Simulation summary

formula	symmetry	case	theory	remark	result	experiment
TaCo2Ir	I-4m2	-	r²SCAN	-	enthalpy of formation -0.27 eV per atom	-
AcCsO<sub>4</sub>Ti	P2<sub>1</sub>/m	-	r2SCAN shifted to the HSE06 gap	-	RI (long-wavelength limit) 1.79; clamped-ion dielectric permittivity ε(∞) 3.19; RI at 589 nm 1.82; long-wavelength refractive-index anisotropy 0.085; Δn at 589 nm 0.091; Abbe value 39	-
MnN<sub>5</sub>Sr<sub>6</sub>	P6<sub>3</sub>/mcm	at 300 K	r²SCAN	-	median mean free path of heat-carrying phonons 22 nm; median velocity of the phonons responsible for heat conduction 2.6 km s⁻¹; median τ<sub>ph</sub> (heat carriers) 8.8 ps	-
Ag<sub>2</sub>SbSeTe<sub>2</sub>	Cmc2<sub>1</sub>	-	r2SCAN+rVV10	metallic, and in good metals electrons carry most of the heat	bulk-to-shear modulus ratio 4.50; v<sub>l</sub> 2.02 km s⁻¹; transverse wave speed c<sub>T</sub> 0.83 km s⁻¹; average elastic wave velocity v<sub>m</sub> 0.94 km s⁻¹; Debye temp. 91 K; glass limit of κ<sub>lat</sub> 0.22 W/(m·K)	-
TmPtGe	Pnma	-	r²SCAN	-	shear modulus 60.3 GPa; modulus of elasticity 158 GPa; Poisson's ratio ν 0.31; ρ 12.9 g cm⁻³; bulk modulus B 137 GPa; Ranganathan–Ostoja-Starzewski anisotropy index 0.37	-
Hf<sub>4</sub>N<sub>2</sub>PSn	P-6m2	-	r²SCAN	-	P 3p orbital occupancy per atom 3.7; DOS-weighted average of E − E<sub>F</sub> over occupied P 3p states -3.94 eV; N 2p orbital occupancy per atom 4.0; DOS-weighted average of E − E<sub>F</sub> over occupied N 2p states -5.98 eV	-
orthorhombic Ag<sub>3</sub>PS<sub>4</sub>(110)/orthorhombic AlGaN<sub>2</sub>(010) [wurtzite (10-10)] stack	-	-	r2SCAN+rVV10	-	W<sub>sep</sub> 1.03 J m-2; shortest interfacial contact distance 2.15 angstrom; interface dipole potential 0.17 eV	-
Y4CoPt3	Pmm2	-	r2SCAN+SOC	-	magnetization due to electron spin 0.09 T	-
baddeleyite-type NbON	P21/c	electrons	HSE06+SOC	-	peak τ-scaled power factor σS²/τ at 300 K 14 ×10¹⁰ W/(m K² s); peak τ-scaled power factor σS²/τ at 600 K 36 ×10¹⁰ W/(m K² s); peak τ-scaled power factor σS²/τ at 900 K 52 ×10¹⁰ W/(m K² s)	-
Co<sub>8</sub>Si	I4/mmm	-	r²SCAN	-	ρ 8.50 g cm⁻³; E<sub>coh</sub> per atom 4.75 eV per atom; electronic DOS g(E<sub>F</sub>) 0.61 per eV per atom	-
La<sub>2</sub>NaSe<sub>6</sub>U	R3	-	r2SCAN+rVV10	-	Se 4p orbital occupancy per atom 4.6; centre of gravity of the occupied Se 4p states with respect to the top of the valence band -1.55 eV	-
MoN2	P63/mmc	O on N's site, in equilibrium with the phases into which the crystal would decompose	r2SCAN with HSE06 band edges	-	energy of formation for net charge +1 with the electron chemical potential at the VBM 1.61 eV; energy of formation for net charge 0 with the electron chemical potential at the VBM 2.40 eV; energy of formation for net charge -1 with the electron chemical potential at the VBM 3.41 eV	-
Co3Zn4	I4/mmm	-	r²SCAN	-	small-sphere absorption in water over the 400–700 nm range 17 μm²/μm³; small-sphere absorption in water over the 700–1350 nm range 4.4 μm²/μm³	-
tetragonal Sr₂CuO₅C	I4̄2m	-	r²SCAN	-	energy above the convex hull 31 meV atom⁻¹; E<sub>coh</sub> per atom 5.46 eV per atom; ρ 4.79 g cm⁻³	-
PbHo2S4	Pnma	-	r²SCAN	-	cell volume per atom 24.4 A^3/atom	-
Cu2FeO4	Imma	-	r2SCAN+U	-	calculated band gap E<sub>g</sub> 0.61 eV	-
LiSrAs	P-6m2	(0001) surface	r2SCAN+rVV10	-	γ<sub>surf</sub> 0.88 J m-2	-
CePt	Pm-3m	-	PBEsol	-	cell volume per atom 21.5 A^3/atom	CePt (Cmcm): volume = 23.78 Å³/atom (diffraction)
Ga<sub>4</sub>Ir<sub>2</sub>Sr<sub>3</sub>	C2/m	-	r²SCAN	-	mean Sr Bader volume 19.8 Å^3; mean Ir Bader volume 29.5 Å^3; mean Ga Bader volume 23.7 Å^3	-
C<sub>4</sub>CoFeMn<sub>2</sub>	C2	-	r²SCAN	doubtful	cell volume per atom 10.0 A^3/atom	-
LaCo3Rh2	Cmmm	-	PBEsol+DMFT	-	maximum dynamically screened moment of a d shell in the paramagnetic state 0.972 Bohr magnetons; largest equal-time local magnetic moment of any d shell 1.688 Bohr magnetons; quasiparticle mass enhancement 2.360	-
CdMg<sub>2</sub>Ti	P4/mmm	-	r²SCAN	-	compression modulus 67 GPa	-
Cd4GeSiO8	P2/m	+2.4% biaxial strain in the (010) plane, other dimensions held	r²SCAN	doubtful: two programs disagree under PBEsol	hole effective mass (harmonic mean over directions) 2.409 m_e	-
CaRh<sub>2</sub>Sn<sub>2</sub>	P4/nmm	-	r²SCAN	-	intensity reflection coefficient at 450 nm 45 %; intensity reflection coefficient at 550 nm 55 %; intensity reflection coefficient at 633 nm 62 %; intensity reflection coefficient at 650 nm 64 %	-